## LuCu5 [F-43m]
PET-MAD-S 1.6 (machine-learned potential) results
E$_{f}$: -0.18 eV per atom
measured: formation enthalpy -112.8 kJ/mol (powder, direct synthesis calorimetry)

## AgCo3(HPO4)2(PO4) [C2/c]
r2SCAN+U results
E$_{f}$: -1.88 eV per atom

## EuB$_{6}$ (europium hexaboride) [No. 221]
rev-vdW-DF2 results
E$_{f}$: -0.49 eV per atom

## O$_{4}$PuRb$_{2}$Y [No. 10]
r2SCAN results
E$_{f}$: -2.81 eV per atom

## Cu$_{2}$InY$_{2}$ [No. 127]
r2SCAN results
E$_{f}$: -0.43 eV per atom

## F$_{6}$Fr$_{2}$Pb [No. 164]
r2SCAN results
E$_{f}$: -2.62 eV per atom

## Ta$_{3}$Tc [No. 129]
r2SCAN results
E$_{f}$: -0.33 eV per atom

## CaO$_{5}$Sr$_{4}$ [No. 87]
r2SCAN results
E$_{f}$: -3.00 eV per atom

## ClO$_{4}$PSr$_{2}$ [No. 57]
r2SCAN results
E$_{f}$: -3.13 eV per atom

## AlBr$_{8}$Nb [No. 63]
r2SCAN+rVV10 results
E$_{f}$: -1.10 eV per atom

## RhPS [P213]
SCAN+rVV10 results
remark: doubtful: it includes the strain energy of another functional's geometry
E$_{f}$: -0.92 eV per atom

## C14H14O7Zn [P21]
r2SCAN+rVV10 results
E$_{f}$: -0.49 eV per atom

## Sr2CuAtO6 [C2/m]
r2SCAN results
E$_{f}$: -1.63 eV per atom

## GeK$_{4}$P$_{4}$S$_{12}$ [No. 15]
r2SCAN+rVV10 results
E$_{f}$: -0.79 eV per atom

## AgCd2AlSe4 [Cm]
PBEsol results
E$_{f}$: -0.52 eV per atom

## Pt$_{2}$ScSn$_{2}$V [No. 31]
r2SCAN results
E$_{f}$: -0.82 eV per atom

## Bi3FeMo2O12 [C2/c]
PBEsol results
E$_{f}$: -1.65 eV per atom

## Al$_{2}$PdTa [No. 123]
r2SCAN results
E$_{f}$: -0.60 eV per atom

## FLaMo$_{2}$O$_{7}$ [No. 13]
r2SCAN results
E$_{f}$: -2.68 eV per atom

## Ag$_{2}$HfIn [No. 225]
r2SCAN results
E$_{f}$: -0.05 eV per atom

## Ti11Ir4Zn9 [Cmmm]
r2SCAN results
E$_{f}$: -0.48 eV per atom

## CoGeSn [No. 216]
HSE06 results
remark: doubtful: it includes the strain energy of another functional's geometry
E$_{f}$: 0.14 eV per atom

## L21 GeMnRu$_{2}$
revTPSS results
E$_{f}$: -0.35 eV per atom

## Ni$_{3}$W [No. 223]
PBEsol results
E$_{f}$: -0.09 eV per atom

## HfHgNi$_{4}$ [No. 216]
SCAN results
remark: doubtful: it includes the strain energy of another functional's geometry
E$_{f}$: -0.32 eV per atom

## MnO$_{3}$Pt [No. 148]
PBEsol results
E$_{f}$: -0.92 eV per atom

## HfNTa$_{2}$ [No. 129]
MACE-MPA-0 (machine-learned potential) results
E$_{f}$: -0.86 eV per atom

## Zr2CrFe3 [P63/mmc]
r2SCAN results
E$_{f}$: -0.06 eV per atom

## Al$_{2}$O$_{8}$Sr$_{3}$Ti [No. 164]
r2SCAN results
E$_{f}$: -3.26 eV per atom

## PScTa [No. 129]
r2SCAN results
E$_{f}$: -1.02 eV per atom

## Al$_{5}$Ba$_{2}$GeSr$_{3}$ [No. 187]
r2SCAN results
E$_{f}$: -0.38 eV per atom

## CaS$_{3}$ (calcium trisulfide) [No. 41]
HSE06 results
E$_{f}$: -1.04 eV per atom